* AlNS2Cl6 in P21/m, monoclinic: r2SCAN+rVV10 shifted to the HSE06 gap photon energy at which the direct absorption coefficient reaches 1 μm⁻¹ 2.84 eV, calculated onset energy in excess of the band gap E_g 0.01 eV, photon energy at which the direct absorption coefficient reaches 10 μm⁻¹ 2.90 eV, direct contribution to the absorption coefficient at 589 nm 0.00 per μm, ideal solar cell efficiency for a 0.5 μm thick absorber with direct absorption only 6.5 %
* GaNi10B3 in Fm-3m, cubic: r²SCAN σ_abs/V for a small spherical nanoparticle in water at λ = 400–700 nm 17 μm²/μm³, σ_abs/V for a small spherical nanoparticle in water at λ = 700–1350 nm 4.5 μm²/μm³
* CuRh3Hf4 in I4/mmm, tetragonal: r²SCAN (remark: metallic, and in good metals electrons carry most of the heat) B/G 3.68, longitudinal wave velocity 4.07 km s⁻¹, transverse sound velocity 1.82 km s⁻¹, average sound speed v_avg 2.05 km s⁻¹, characteristic Debye temperature Θ 237 K, κ_min 0.64 W/m-K
* MnZn4S5 in P3m1, trigonal, evaluated at temperature T = 300 K: r²SCAN phonon frequency at which cumulative κ_lat reaches 50% of the total 50 cm-1, phonon frequency at which cumulative κ_lat reaches 90% of the total 103 cm-1
* Ca2MgIr4Sn3 in P-4m2: r²SCAN interband imaginary permittivity ε″ at 0.5 eV 69, interband imaginary permittivity ε″ at 0.75 eV 39, interband imaginary permittivity ε″ at 1 eV 33, interband imaginary permittivity ε″ at 1.25 eV 27, interband imaginary permittivity ε″ at 1.5 eV 21, interband imaginary permittivity ε″ at 2 eV 19
* TiMo7 in P4/mmm: r2SCAN with the coupling to phonons electronic heat capacity coefficient γ_el (r2SCAN functional) 11.60 mJ/(mol K²)
* ZrHfO4 in Pc, monoclinic, Ga–Sc complex (Ga_Hf–Sc_Hf), long-range-ordered alloy: HSE (remark: the host may rearrange around Ga_Hf–Sc_Hf(0)) binding energy of the complex ((Ga_Hf-Sc_Hf)^{×} formed from Ga_Hf^{×} + Sc_Hf^{×}, positive means attraction) 0.89 eV
* AgAlSe2(101) covered by TiC(100): r2SCAN+rVV10 with HSE06 band edges (remark: this method failed a lab check: a barrier's change between two metals on one substrate) electron injection barrier 1.69 eV, hole injection barrier 0.623 eV
* amorphous La0.43Al0.22Hf0.18Zr0.17OxNy (N/(N+O) = 0.46): r2SCAN+rVV10 (remark: a learned potential made the glass) ρ 6.19 g/cm³
* MgZn5Se6 in Pmm2: PET-OMAD-S+D3(BJ) (machine-learned potential) wavenumber of the lowest-lying optical phonon at the Brillouin zone centre (negative if imaginary) 40.19 cm-1, isotropic average of the lattice thermal conductivity tensor at 300 K 10.62 W/m-K, κ_l,avg (300 K, no isotope scattering) 10.99 W/m-K
* Nb2CaO4 in Pbcm, orthorhombic, evaluated at temperature T = 300 K: r²SCAN phonon frequency at which cumulative κ_lat reaches 50% of the total 102 cm-1, phonon frequency at which cumulative κ_lat reaches 90% of the total 260 cm-1
* Mn13FeSi2O22 in P-3m1: r2SCAN+U partial DOS of Mn 3d states at E_F per eV and Mn atom 0.25, partial DOS of Fe 3d states at E_F per eV and Fe atom 0.14, partial DOS of Si 3p states at E_F per eV and Si atom 0.010, partial DOS of O 2p states at E_F per eV and O atom 0.14
* W3Te2Se4 in P-6m2, hexagonal, (0001) slab, Se termination above W, Se and Te, from the bulk band edges: HSE VBM depth below vacuum 4.94 eV
* Sc2GeSb in R-3m: r²SCAN (remark: without LO-TO splitting) maximum zone-center phonon frequency (no LO-TO splitting) 244 cm-1
* Co2Ru2NiAg in Amm2: SevenNet-0 (machine-learned potential) wavenumber of the lowest-lying optical phonon at the Brillouin zone centre (negative if imaginary) 84.72 cm-1
* NiMnCaP2 in I-4m2, tetragonal: r²SCAN number of electrons in occupied 3d states per Mn atom 5.8, occupied Mn 3d band centre relative to E_F -2.96 eV, number of electrons in occupied 3d states per Ni atom 8.9, occupied Ni 3d band centre relative to E_F -2.18 eV, number of electrons in occupied 3p states per P atom 4.1, occupied P 3p band centre relative to E_F -4.55 eV
* Al4N3Sb in Pmm2: r²SCAN DOS within ~0.2 eV of E_F 0.120 states/eV per atom
* Tl2SiSe3 in P-1, triclinic: HSE06 + SOC intrinsic Seebeck coefficient at 900 K -96 μV/K
* Ni2TiB2 in I4/mmm, tetragonal: RPA@r2SCAN formation energy from the elements -0.53 eV per atom
* CoNiAgO4 in P21, monoclinic: r²SCAN net spin moment 0.00 μB per atom
* MoO2 in Fm-3m, cubic: r2SCAN+U Curie temperature 144 K, magnetic transition temperature from mean-field theory (MFT) 205 K, Curie–Weiss θ 205 K, energy span of the magnon dispersion 85 meV, spin wave stiffness D 60 meV Å², exchange stiffness 1.6 pJ/m
* TlMgUBr6 in P-31c: r2SCAN+U magnetic moment on the uranium atom 2.79 μB
* In2Ba3O5Cl2 in I4/mmm, tetragonal, electron carriers: r2SCAN + SOC 900 K Seebeck coefficient when doped to 1e+18 carriers per cubic centimeter -512 μV/K, 900 K Seebeck coefficient when doped to 1e+19 carriers per cubic centimeter -316 μV/K, 900 K Seebeck coefficient when doped to 1e+20 carriers per cubic centimeter -135 μV/K
* Rb2CO3 in P21/c: r2SCAN+rVV10 volume per atom 17.2 Å^3/atom [observed: volume 17.98 Å³/atom (diffraction)]